F1 Lu1 O3 Se1 in No. 11, nitrogen on the oxygen site, reduced coordinates (0.08, 0.25, 0.47), position 2e | r2SCAN with HSE06 band edges | (0/+) CTL above the VBM 1.84 eV | donor ionization energy (0/+) 3.58 eV | acceptor ionization energy (−/0) 2.37 eV | (−/0) CTL below the CBM 3.04 eV
As1 Ni1 Zr1 in No. 187 | DFT-r2SCAN | density of states at the Fermi energy 0.65 per eV per atom
Ru3Ga2Al, (010) film, about 13 Å thick ({110} on the underlying cubic axes), with In for the outermost Ga | DFT-HSE06 | DOS within ~0.2 eV of EF 0.720 states/eV per atom
As1 In1 Se1 in No. 62 | r2SCAN+rVV10 | upper limit of the phonon spectrum 261 1/cm | phonon band centre 137 1/cm | Debye temperature ΘD based on the mean phonon frequency ⟨ω⟩ 263 K | width of the widest forbidden frequency range between phonon bands 22 1/cm | zero-point energy correction 25.5 meV per atom | specific heat at constant volume at 298 K 0.266 J/(g K)
Br1 Li1 Sr1 Te1 in No. 166 | r2SCAN+rVV10 | average QTAIM atomic volume of Li 4.1 Å3 | average QTAIM atomic volume of Sr 20.1 Å3 | average QTAIM atomic volume of Te 56.8 Å3 | average QTAIM atomic volume of Br 42.2 Å3
Al2 C4 Ta3 Zr3 in No. 156, neutral zirconium vacancy defect (site 3 of 3), calculated in a cell of 36 atoms | HISS | DOS within ~0.4 eV of EF 0.258 states/eV per atom
K3CeNp2O9 in Cm | DFT-HSE06 | computed Eg (direct) 2.94 eV
Cl6 Cs2 U1 in No. 164 | DFT-r2SCAN | cell volume per atom 33.1 A^3/atom; vs experimental value: volume = 32.61 Å³/atom (diffraction)
Ag1 Pd1 Pt1 Si1 in No. 99 | DFT-r2SCAN | ρ0λ within the basal plane 11.72 10⁻¹⁶ Ω m² | ρλ along the c-axis 14.62 10⁻¹⁶ Ω m²
Mg2InVO6 in R3 | DFT-r2SCAN (remark: signs depend on the cell's orientation) | purely electronic Pockels coefficient r33 0.04 pm/V | purely electronic Pockels coefficient r13 1.43 pm/V | purely electronic Pockels coefficient r51 1.51 pm/V | purely electronic Pockels coefficient r41 0.00 pm/V | purely electronic Pockels coefficient r11 0.01 pm/V | purely electronic Pockels coefficient r22 0.10 pm/V
Cs6 Os1 P4 in No. 186 | r2SCAN+rVV10 | abs(m_spin) on Os (SOC) 0.47 Bohr magnetons
Ag2 Eu1 In4 Na1 in No. 38, Eu-151 Moessbauer spectrometry | DFT-r2SCAN | isomeric shift of Eu referred to EuF3 -9.8 mm/s | Eu quadrupole interaction eQV_zz 8.95 mm/s | main component Vzz of the EFG tensor at Eu 7.12 ×10²¹ V/m² | quadrupole asymmetry parameter for europium 0.14